compound & symmetry & expt. & functional & remark & E$_{f}$ [eV atom⁻¹] \\
\hline
InCuGeSe$_{4}$ & I-4, tetragonal & - & r2SCAN+rVV10 & - & -0.44 \\
manganese palladium arsenide (MnPd$_{3}$As$_{2}$) & P-1, triclinic & - & DFT-r2SCAN & - & -0.34 \\
Zr$_{2}$N$_{2}$Te & P6$_{3}$/mmc, hexagonal & - & DFT-HSE06 & - & -1.58 \\
V17Mn3Si12 & Amm2 & - & DFT-r2SCAN & - & -0.58 \\
Sc2InN & P63/mmc & - & DFT-r2SCAN & - & -1.33 \\
Li-Cu-Ag-Zn compound LiCu$_{2}$Ag$_{2}$Zn$_{4}$ & Immm, orthorhombic & - & r2SCAN+SOC & - & -0.06 \\
strontium aluminum oxide (Sr$_{2}$AlO$_{4}$) & I4/mmm, tetragonal & - & MS0 & doubtful: it includes the strain energy of another functional's geometry & -2.84 \\
titanium beryllium silicide (Ti$_{2}$Be$_{3}$Si) & R-3m, rhombohedral & - & DFT-r2SCAN & - & -0.45 \\
Y8C3As2 & C2/m & - & DFT-r2SCAN & - & -0.73 \\
M-type TaLuO$_{4}$ & - & - & DFT-HSE06 & - & -3.35 \\
CsNH$_{2}$ & P1, triclinic & CsNH2 (P4/nmm): formation enthalpy = -0.3068 eV/atom (powder, 298.15 K, National Bureau of Standards selected thermochemical value) & DFT-r2SCAN & - & -0.39 \\
Cr2SnGeO8 & C2/m & - & r2SCAN+U & - & -1.95 \\
Mn-Pt-Zn compound MnPt$_{9}$Zn$_{2}$ & P4/mmm, tetragonal & - & DFT-r2SCAN & - & -0.42 \\
Sc-Co-Ir-Sn compound ScCoIrSn & F-43m, cubic & - & DFT-r2SCAN & - & -0.60 \\
beta-YF$_{3}$ & - & formation enthalpy = -410.7 kcal/mol (orthorhombic, 298 K) & DFT-r2SCAN & - & -4.49 \\
Cu(HSeO3)2 & P21/c & - & r2SCAN+U & - & -0.94 \\
cotunnite-type SnCl$_{2}$ & Pnma, orthorhombic & formation enthalpy = -325.1 kJ/mol (298 K) & r2SCAN+rVV10 & - & -1.22 \\
La-W-Al compound LaW$_{2}$Al$_{4}$ & I4/mmm, tetragonal & - & DFT-r2SCAN & - & -0.23 \\
La2Cu5Al5 & Pmmm & - & DFT-r2SCAN & - & -0.45 \\
Mg-Ti-Zn compound MgTiZn & P4/nmm, tetragonal & - & PET-MAD-S 1.6 (machine-learned potential) & - & -0.13 \\
PtZn4 & Cm & - & DFT-r2SCAN & - & -0.35 \\
Ca$_{3}$S$_{2}$F$_{4}$ & Pmc2$_{1}$, orthorhombic & - & DFT-r2SCAN & - & -3.28 \\
lithium zirconium phosphide (LiZr$_{5}$P$_{6}$) & C2/m, monoclinic & - & DFT-r2SCAN & - & -1.41 \\
NaCoTaO4 & P21/c & - & r2SCAN+U & - & -2.43 \\